Compound	Space group	System	Method	Remark	Result	observed
HfRu3Zr2	P4/mmm	-4.5% uniaxial deformation along [001]	HSE	-	lowest optical phonon at the zone centre (negative if imaginary) 85.18 cm⁻¹	-
Al4Co3Pt	P4/mmm	-	vdW-DF3-opt1	-	density of states within about 0.2 eV of the Fermi level 0.324 states/eV per atom	-
HgInNa	Pnma	-	r²SCAN	-	density 7.23 g/cm³; energy above competing phases -2 meV/atom; states at Fermi level 0.27 per eV per atom	-
AlGaSr2Te5	Cmc21	-	r2SCAN+rVV10	-	formation energy -1.11 eV per atom	-
AlBa2LiSi2	Ibam	-	r2SCAN+rVV10	-	formation energy -0.49 eV per atom	-
Nd2WO6	P212121	-	r²SCAN	-	rms displacement at 298 K (Nd, a) 0.072 Å; rms displacement at 298 K (Nd, b) 0.071 Å; rms displacement at 298 K (Nd, c) 0.070 Å; rms displacement at 298 K (W, a) 0.062 Å; rms displacement at 298 K (W, b) 0.064 Å; rms displacement at 298 K (W, c) 0.063 Å	-
4H-SiC channel with an a-Y0.7In0.3O1.5 dielectric	-	-	dielectric-dependent PBE0	a learned potential made the glass	calculated insulator gap 4.62 eV	-
GaP0.75Sb0.25/In0.125Al0.8125Ga0.0625As0.625P0.25Sb0.125 on GaAs(001)	-	-	HSE06+SOC	-	hole barrier from the first layer into the second 0.347 eV; calculated first layer's gap 1.469 eV; calculated second layer's gap 1.669 eV	-
pentaniobium trisilicide	I4/mcm	-	r²SCAN	-	plasma energy (a) 3.7 eV; plasma energy (c) 3.8 eV	-
CuS2Y	P212121	hole carriers	HSE06+SOC	-	Seebeck coefficient at 300 K (doping 1e+18 per cm³) 548 μV/K; Seebeck coefficient at 300 K (doping 1e+19 per cm³) 353 μV/K; Seebeck coefficient at 300 K (doping 1e+20 per cm³) 177 μV/K; Seebeck coefficient at 300 K (doping 1e+21 per cm³) 75 μV/K	-
CoLa6Pt2Rh	R3	-	r²SCAN	-	unscreened plasma energy of free electrons 2.24 eV; lowest plasmon 10.86 eV; plasmonic quality −ε1/ε2 at 633 nm 0.15; sunlight absorbed by an opaque piece 44 %; daylight through a 10 nm film 29 %; width of hyperbolic range 0.00 eV	-
Cu3S4Sr	Cmmm	-	HSE	-	volume 22.4 Å³ per atom	-
interface between crystalline NbRu and a-ZrO2, interfacial oxygen 4.5 nm⁻²	-	-	r²SCAN	a learned potential made the glass	work function of the parted electrode 4.789 eV; unrelaxed work of separation 3.264 J/m²	-
C16H48Si8	P-1	-	r2SCAN+rVV10	-	energy above hull 57 meV/atom; cohesive energy 4.00 eV/atom; density 1.10 g/cm³	-
HfN3P	C2/c	mobile electrons	HSE06+SOC	-	Seebeck coefficient at 600 K (doping 1e+18 per cm³) -677 μV/K; Seebeck coefficient at 600 K (doping 1e+19 per cm³) -479 μV/K; Seebeck coefficient at 600 K (doping 1e+20 per cm³) -281 μV/K; Seebeck coefficient at 600 K (doping 1e+21 per cm³) -89 μV/K	-
a-HfO2-Al2O3-ZrO2 (molar ratio 88:4.7:7.3)	-	-	r²SCAN	a learned potential made the glass	static dielectric constant 20.253	-
NaO3Os	Pnma	-	r²SCAN	-	bulk modulus 167 GPa	bulk modulus = 152 GPa (orthorhombic perovskite, synchrotron XRD compression to 41 GPa)
O4PbSr3	Amm2	-	r²SCAN	-	lowest optical phonon at the zone centre (negative if imaginary) -137.5 cm⁻¹	-
Ag6O20Te4W3	C2/c	Mn(Te) defect, at (0.08, 0.36, 0.04), Wyckoff 8f, μ_i from equilibrium with the crystal's decomposition phases	r2SCAN with HSE06 band edges	-	formation energy with Fermi level at valence band top (charge -2) 6.82 eV; formation energy with Fermi level at valence band top (charge -3) 10.89 eV	-
interface of AlGaN (Al content 6.25%) with InGaN (In content 12.5%) grown on GaN(10−10)	-	-	HSE06+SOC	this method failed a lab check: barrier for holes	hole barrier from the first layer into the second -0.188 eV	-
Ga3InPSb3	Pmm2	keeping the InAl3PSb3 lattice	GGA-PBEsol	-	lowest optical phonon at the zone centre (negative if imaginary) 36.43 cm⁻¹	-
AgNaSiTe4Zn	I-4	-	r2SCAN+D4	doubtful	hole mass (harmonic mean over directions) 0.335 m_e	-
As2BaPt2	C2/m	-	r²SCAN	-	plasma frequency 0.47 eV; rms Fermi velocity 2.24 ×10⁵ m/s; resistivity times mean free path 573 ×10⁻¹⁶ Ω m²; lowest plasma frequency 0.32 eV; highest plasma frequency 0.64 eV; resistivity times mean free path along best axis 329 ×10⁻¹⁶ Ω m²	-
Rb3Cu2MgCl9	P-3m1	-	r²SCAN	-	cohesive energy 3.19 eV/atom; density 3.39 g/cm³	-
Pb4O2SBr2	C2/m	-	r2SCAN+rVV10	-	mean Bader basin volume (Pb) 25.0 Å³; mean Bader basin volume (O) 14.2 Å³; mean Bader basin volume (S) 27.5 Å³; mean Bader basin volume (Br) 35.5 Å³	-
La4Pd2Ga5	P2/m	-	r²SCAN	-	reflectance (450 nm) 49 %; reflectance (550 nm) 57 %; reflectance (633 nm) 61 %; reflectance (650 nm) 61 %	-
NaLa2TaO6	P21/c	-	r2SCAN+rVV10	-	net magnetic moment 0.00 μB per atom	-
AuMg4Y	P-62m	-	r²SCAN	-	width of hyperbolic range 0.00 eV; mean interband ε2 from 800 to 2500 nm 47	-
IrNaS2	R-3m	-	GGA-PBEsol	-	elastic constant C13 43.44 GPa; elastic constant C33 74.45 GPa; elastic constant C44 26.49 GPa; Poisson's ratio (Hill average) 0.281; longitudinal speed of sound in a polycrystal 4.367 km/s; transverse speed of sound in a polycrystal 2.409 km/s	-
L21 Co2GaMn	-	Sb(Mn) defect, 1 in every 8 substituted	r²SCAN	-	density of states within about 0.4 eV of the Fermi level 0.708 states/eV per atom; spin polarisation near the Fermi level 7.06 %; net spin moment of the cell 33.64 μB; largest spin moment on one atom 3.187 μB	-
Bi2InCrO6	P21/c	-	r2SCAN+U	-	site moments (Cr) 2.46 μB	-
CuLaTe2	P21/c	-	r2SCAN+rVV10	-	highest phonon frequency 179 cm-1; highest longitudinal phonon frequency at gamma 179 cm-1; mean phonon frequency 104 cm-1; Debye temperature of the mean phonon frequency 200 K; widest phonon gap 0 cm-1; zero point energy 19.4 meV/atom	-